Reported measurements

compound, source, conventional cell volume
"EuB2Rh3 (P6/mmm, Z = 1, diffraction)", experimental, "78.2 Å³, or 13.03 Å³ per atom"
"NdTe (Fm-3m, Z = 4, diffraction)", experimental, "245.5 Å³, or 30.69 Å³ per atom"
"ZrHg3 (L1_2, Pm-3m, 4 atoms per cell)", experimental, "83.34 Å³, or 20.83 Å³ per atom"
"Ti3Sb (Cr3Si type (A15), Pm-3n, 8 atoms per cell)", experimental, "142.1 Å³, or 17.77 Å³ per atom"